DFT results

RePdP6 [C2/m] by r²SCAN → calculated VBM–CBM gap 0.00 eV
Ba2P2S6 [P21/c] by HSE → calculated VBM–CBM gap 4.30 eV; vs experiment: band gap = 4.3 eV (powder, 295 K, UV-vis diffuse reflectance)